Crystal	Space group	Case	measured	Functional	Remark	Result
Fm-3m Cu(111)/R3c LiNbO3(11-20) junction	-	-	-	r²SCAN+rVV10	-	shortest distance across 1.94 Å; interface dipole 0.823 eV
BeMgSe2	#122	substitutional Li impurity at the Mg site	-	r²SCAN, against HSE06's band edges	-	defect's acceptor level, above the valence-band top 0.72 eV; defect's deepest level, from the nearer band edge 0.72 eV
BaLa22ThOTe47	P1	-	-	r2SCAN meta-GGA	-	net magnetic moment 0.00 μB/atom
ordered Hg0.2Cd0.8Se	#160	n-type carriers	-	r²SCAN + spin-orbit coupling	The undoped crystal's own electrons and holes change the coefficient by 10 μV/K or more up to 10¹⁸ per cm³ at 900 K, and the second set's often at heavier doping and lower temperature too. Those values hang on the gap, and on giving electrons and holes the same relaxation time. r2SCAN usually makes a gap too narrow. HSE06 gives these bands a gap of 0.86 eV	Seebeck coefficient at 300 K (doping 1e+18 per cm³) -156 μV/K; Seebeck coefficient at 300 K (doping 1e+19 per cm³) -51 μV/K
AgBi2CuO2Se2	P-4m2	-	-	r2SCAN meta-GGA	-	powder d 11.5 pm/V; largest d with pump and harmonic polarised alike 15.7 pm/V; Miller ratio 0.009 pm/V
CrN3Sr3	#176	-	-	r2SCAN meta-GGA	-	mean Bader basin volume (Sr) 20.1 Å³; mean Bader basin volume (Cr) 14.8 Å³; mean Bader basin volume (N) 18.3 Å³
BBaS3	#1	-	-	r²SCAN+rVV10 and r²SCAN	signs depend on the cell's orientation	piezoelectric stress coefficient (e31) -0.03 C/m²; piezoelectric stress coefficient (e32) 0.11 C/m²; piezoelectric stress coefficient (e33) -0.05 C/m²; piezoelectric stress coefficient (e34) 0.01 C/m²; piezoelectric stress coefficient (e35) 0.04 C/m²; piezoelectric stress coefficient (e36) -0.07 C/m²
CaO6V2	#12	-	bulk modulus = 49.1 GPa (powder, high-pressure synchrotron X-ray diffraction)	r2SCAN meta-GGA	-	bulk modulus 34 GPa
AsGa4P2Sb	#156	-1% axial strain in the [1-100] direction	-	GGA-PBEsol	-	lowest optical phonon at the zone centre (negative if imaginary) 39.67 cm⁻¹
AgAl4Pt2Ru	#166	-	-	MACE-MPA-0 (machine-learned potential)	-	lowest optical phonon at the zone centre (negative if imaginary) 62.17 cm⁻¹
Na3O6Rb2Re	#12	substitutional Pr impurity at the Na site, 4h site at (0, 0.17, 0.5)	-	r²SCAN with HSE06 band edges	further charges may be stable	unpaired electrons outside 4f shells (charge +2) 0.00; unpaired electrons outside 4f shells (charge +1) 1
N7P3Pu2	#18	-	-	r2SCAN meta-GGA	-	bulk over shear modulus 1.71; longitudinal sound speed 6.52 km/s; transverse sound speed 3.74 km/s; mean sound speed 4.15 km/s; Debye temperature 540 K; minimum lattice thermal conductivity 1.5 W/(m K)
cryolite-type F6K3Y	#14	n-type carriers	-	r²SCAN + spin-orbit coupling	-	Seebeck coefficient at 600 K (doping 1e+18 per cm³) -514 μV/K; Seebeck coefficient at 600 K (doping 1e+19 per cm³) -318 μV/K; Seebeck coefficient at 600 K (doping 1e+20 per cm³) -139 μV/K
FeGeRuV	#216	-	-	r2SCAN meta-GGA	-	bulk modulus 212 GPa
half-Heusler RhSnTa	-	-	-	r²SCAN + spin-orbit coupling	The undoped crystal's own electrons and holes change the coefficient by 10 μV/K or more up to 10¹⁸ per cm³ at 900 K, and the second set's often at heavier doping and lower temperature too. Those values hang on the gap, and on giving electrons and holes the same relaxation time. HSE06 gives these bands a gap of 1.45 eV	undoped carriers of each sign (600 K) 2.6e+15 per cm³; undoped carriers of each sign (900 K) 2.5e+17 per cm³
CrMoZr	#74	-	-	r2SCAN meta-GGA	-	elastic constant (C11) 219 GPa; elastic constant (C12) 111 GPa; elastic constant (C13) 102 GPa; elastic constant (C22) 284 GPa; elastic constant (C23) 111 GPa; elastic constant (C33) 200 GPa
Ge2Pd3Sr	#74	-	-	HSE06 hybrid DFT	-	theoretical band gap 0.00 eV
LiNbO3-type O3TiZn	#161	Ti self-interstitial	-	r²SCAN with HSE06 band edges	further charges may be stable	transition level above valence band (+4/+3) 2.92 eV; transition level below conduction band (+4/+3) 1.65 eV; transition level above valence band (+3/+2) 3.32 eV; transition level below conduction band (+3/+2) 1.25 eV
BaPdSr4	#12	-	-	r2SCAN meta-GGA	-	plasma frequency 1.78 eV; rms Fermi velocity 3.00 ×10⁵ m/s; resistivity times mean free path 50.7 ×10⁻¹⁶ Ω m²; lowest plasma frequency 1.58 eV; highest plasma frequency 1.99 eV; resistivity times mean free path along best axis 42.6 ×10⁻¹⁶ Ω m²
O8W2Zr	#198	-	-	r2SCAN meta-GGA	-	hole Frohlich coupling 7.36; mean longitudinal polar phonon 61 meV
HfMoSi	#62	(112)-oriented surface	-	r2SCAN meta-GGA	-	work function 4.26 eV
AgGa4Pd	#70	-	-	r2SCAN meta-GGA	-	elastic constant (C44) 35.4 GPa; elastic constant (C55) 49.5 GPa; elastic constant (C66) 10.5 GPa
BaLa2O4	#62	substitutional Y impurity at the Ba site	-	HSE06 hybrid DFT	further charges may be stable	transition level above valence band (+1/0) 4.53 eV; transition level below conduction band (+1/0) 0.01 eV
BaO6Ta4	#123	-	-	r2SCAN meta-GGA	-	permittivity at 633 nm (ε1) 7.3; permittivity at 633 nm (ε2) 9.3
Cd2Cl2P	#14	-	-	r²SCAN shifted to the HSE06 gap	-	theoretical onset above band gap 0.83 eV; onset of direct absorption at 10 per μm 3.52 eV; direct absorption at 589 nm 0.00 per μm; efficiency of an ideal solar cell 0.5 μm thick by direct absorption 4.7 %
BaScAuSe3	Cmcm	-	-	rev-vdW-DF2	-	theoretical widest gap near the Fermi level 0.802 eV; theoretical gap between filled and empty levels 0.802 eV
PtRu6	#166	-	-	HSE06 hybrid DFT	-	density of states within about 0.2 eV of the Fermi level 0.874 states/eV per atom
BaSe3Zr	#62	-	-	r²SCAN+rVV10	-	nearest neighbours (Zr–Se) 2.66 Å; nearest neighbours (Ba–Se) 3.26 Å
AmO4Rb4	#12	-	-	HSE06 hybrid DFT	-	theoretical least direct gap 1.26 eV
AlGa2O6V	#15	-	-	r²SCAN+U	-	highest phonon frequency 812 cm-1; highest longitudinal phonon frequency at gamma 806 cm-1; mean phonon frequency 424 cm-1; Debye temperature of the mean phonon frequency 814 K; widest phonon gap 0 cm-1; zero point energy 78.9 meV/atom
amorphous germanium tellurium oxide (Ge/(Ge+Te) = 0.1)	-	-	-	r²SCAN+rVV10	a learned potential made the glass; this method failed its lab check; its conductivities tend to be low	Allen-Feldman thermal conductivity (100 K) 0.299 W/(m K); Allen-Feldman thermal conductivity (150 K) 0.382 W/(m K); Allen-Feldman thermal conductivity (200 K) 0.441 W/(m K); Allen-Feldman thermal conductivity (250 K) 0.484 W/(m K); Allen-Feldman thermal conductivity (400 K) 0.556 W/(m K); Allen-Feldman thermal conductivity (500 K) 0.579 W/(m K)
TiMoTe3F	P3m1	-	-	r²SCAN+rVV10 shifted to the HSE06 gap	-	refractive index at 589 nm (across c) 4.60; refractive index at 589 nm (along c) 3.51